Simulation summary

| compound | space group | case | functional | remark | result | expt. |
|---|---|---|---|---|---|---|
| anatase (titanium dioxide) | - | bismuth on the titanium site (Bi$_{\mathrm{Ti}}$) | DD-RSH-CAM | - | transition level (+/-) above E$_v$ 3.04 eV; transition level (+/-) below E$_c$ 1.61 eV | - |
| Ba$_3$S$_2$Te | P-3m1 | electrons in the conduction band | HSE06+SOC | - | Seebeck coefficient at 600 K and a carrier concentration of 1e+18 cm⁻³ -586 μV K⁻¹; Seebeck coefficient at 600 K and a carrier concentration of 1e+19 cm⁻³ -389 μV K⁻¹; Seebeck coefficient at 600 K and a carrier concentration of 1e+20 cm⁻³ -200 μV K⁻¹; Seebeck coefficient at 600 K and a carrier concentration of 1e+21 cm⁻³ -58 μV K⁻¹ | - |
| Ag$_8$Se$_6$Ti | Pmn2$_1$ | - | r2SCAN | - | energy offset between the first and second valence bands 0.00 eV | - |
| amorphous Si92N8 at 2.439 g/cm³ | - | - | r²SCAN+rVV10 | a learned potential made the glass | p 1.8 GPa | - |
| CoGaNSr$_2$ | P4/mmm | - | r2SCAN | - | fractional change in magnetic moment per fractional change in volume 0.85; B 55.9 GPa | - |
| bismuth in rhodium at 450 K | - | - | r2SCAN | - | grain boundary segregation free energy -0.908 eV; most negative segregation energy -1.221 eV; solute-induced volume change ΔV per solute atom 8.925 Å3 | - |
| Ag$_3$As$_2$Cs$_3$ | R-3m | - | r²SCAN+rVV10 shifted to the HSE06 gap | - | calculated absorption edge offset above E$_g$ 0.18 eV; threshold energy for direct absorption of 10 per micrometer 2.50 eV; direct absorption coefficient at 589 nm 0.00 per μm; photovoltaic efficiency limit of a 0.5 μm film from direct optical transitions 17.6 % | - |
| CaSbSn$_2$ | P4/mmm | -4.5% biaxial strain in the (001) plane | PET-OMat-S (machine-learned potential) | - | V/N 27.8 Å3/atom | - |
| PtS$_5$Y$_6$ | C2/m | - | r2SCAN | - | elastic constant C$_{44}$ 66.8 GPa; elastic constant C$_{55}$ 67.6 GPa; elastic constant C$_{66}$ 52.6 GPa; elastic constant C$_{15}$ -19.7 GPa; elastic constant C$_{25}$ 20.9 GPa; elastic constant C$_{35}$ 0.5 GPa | - |
| ErCuAs2 | P4/nmm | - | r2SCAN | - | intraband plasma frequency 5.43 eV; Fermi-surface rms average of v$_F$ 10.9 ×10⁵ m/s; figure of merit ρ$_{0λ}$ 20.2 ×10⁻¹⁶ Ω m²; minimum unscreened plasma frequency 1.24 eV; plasma frequency along the direction where it is highest 6.59 eV; ρλ product along the best axis 13.8 ×10⁻¹⁶ Ω m² | - |
| BeCl$_4$CsRb | P2$_1$/m | - | HSE06 | - | calculated direct gap E$_g$^dir 7.02 eV; calculated SOC-corrected band gap 6.97 eV | - |
| ScCl3 | R-3 | - | r²SCAN+rVV10 | - | ratio of bulk modulus to shear modulus 1.77; longitudinal acoustic velocity 3.51 km s⁻¹; transverse acoustic velocity 1.99 km s⁻¹; average sound velocity 2.21 km s⁻¹; Θ$_D$ 224 K; minimum phonon thermal conductivity 0.48 W m⁻¹ K⁻¹ | - |
| Pd$_3$Sn | Fm-3m | - | PET-MAD-S 1.6 (machine-learned potential) | - | V/N 16.1 Å3/atom | Pd3Sn (Pm-3m): volume 15.61 Å³/atom (diffraction) |
| magnesium metagermanate (MgGeO$_3$) | P4mm | - | LDA | doubtful: it includes the strain energy of another functional's geometry | formation energy per atom -2.18 eV per atom | MgGeO3 (phase not stated): formation enthalpy -1208.3 kJ/mol (298 K) |
| AgLa$_2$PtZn | P2$_1$/m | - | r2SCAN | - | Ag 4d orbital occupancy per atom 9.8; mean energy of the filled silver 4d states measured from the Fermi level -5.12 eV; Zn 3d orbital occupancy per atom 10; mean energy of the filled zinc 3d states measured from the Fermi level -7.32 eV | - |
| Am$_2$KNbO$_6$ | C2/m | - | r2SCAN | - | energy offset ΔE to the next same-spin valence band 0.00 eV | - |